## KFeHfS3 (P2_1/m)
HSE06 results
calculated band gap: 1.08 eV

## PdNb2Se6 (C2/m), (100) biaxial strain, ε = -1.5%
r2SCAN results
calculated band gap: 0.00 eV

## CaNiIrGa2 (I-4m2)
r2SCAN results
calculated band gap: 0.00 eV

## strontium carbonate (C2/m)
vdW-DF-cx results
calculated band gap: 4.42 eV

## GeSc2Te4 (R-3m)
Hartree-Fock results
calculated band gap: 5.75 eV

## Rb2Cu2PaSe4 (C2/m)
HSE06 results
calculated band gap: 1.68 eV

## TbV4Fe8 (I4/mmm)
r2SCAN results
remark: 4f levels left out
calculated band gap: 0.00 eV

## AgBe2GaS4 (I-42m)
HSE06 results
calculated band gap: 3.52 eV

## ThIrIn5 (P4/mmm)
r2SCAN results
calculated band gap: 0.00 eV

## Mg2ZnN2 (C2/m)
r2SCAN results
calculated band gap: 1.06 eV

## Sr2Cu2HgO2Se2 (I4/mmm)
HISS results
calculated band gap: 0.00 eV

## CrGeTaN4 (P4122)
HSE06 results
calculated band gap: 1.45 eV

## TaO(AsO4) (Pnma)
HSE06 results
calculated band gap: 4.76 eV

## Mo2RuNi, (100) surface slab, ~8 Å slab cut parallel to {110} of the tetragonal parent structure, with Ag occupying the outermost Ni sites
PBEsol results
calculated band gap: 0.00 eV

## antimonselite (antimony selenide), (010) biaxial strain, ε = -1%
HSE06+D3 results
calculated band gap: 1.37 eV
observed: unstrained Sb2Se3 (orthorhombic, Pnma): band gap = 1.2 eV (0 K, approximate)

## VTiCN (R-3m)
MGGAC results
calculated band gap: 0.00 eV

## zinc selenide (R3m), (0001) biaxial strain, ε = -1%
MS1 results
calculated band gap: 1.70 eV
observed: unstrained ZnSe (cubic, F-43m): band gap = 2.67 eV (300 K)

## Al2PSb (Pmc2_1)
CAM-B3LYP results
calculated band gap: 4.15 eV

## Zr2TiV (Fm-3m)
r2SCAN results
calculated band gap: 0.00 eV

## CrCuSe4 (P2/m)
HSE06 results
remark: doubtful
calculated band gap: 0.27 eV

## BaSc2O4 (C2/c)
HSE06 results
calculated band gap: 5.60 eV

## CaCr2O2(PO4)2 (Fddd)
HSE06 results
calculated band gap: 0.30 eV

## Ba3In2Sb4 (C2/c)
HSE06 results
calculated band gap: 0.88 eV

## Au3TaSe4 (P-43m)
SCAN results
calculated band gap: 0.49 eV

## TlSe-type InGaSe2, uniaxially strained by +2.4% along [110], zero transverse strain
HSE06 results
calculated band gap: 0.33 eV

## Ag4SnP10 (R3m)
HSE06 results
calculated band gap: 0.00 eV

## MgRh2Zn2, (100) surface slab, about 14 Å thick, orientation given in the ordered crystal's axes, with indium in place of the outermost zinc
PBEsol results
calculated band gap: 0.00 eV

## NaSc(SeO3)2 (Pnma), on the r2SCAN structure
CAM-B3LYP results
calculated band gap: 8.52 eV
observed: optical gap = 5.5 eV (298 K, UV-vis diffuse reflectance)

## CrAl6 (Cmcm)
r2SCAN results
calculated band gap: 0.00 eV

## chromium(III) sulfate (R-3)
PBEsol results
calculated band gap: 1.80 eV

## LuInSn2 (P4/nmm), +1.5% shear strain between [110] and [001]
HSE06 results
calculated band gap: 0.00 eV

## CdCl3 (C2)
PBEsol results
calculated band gap: 2.73 eV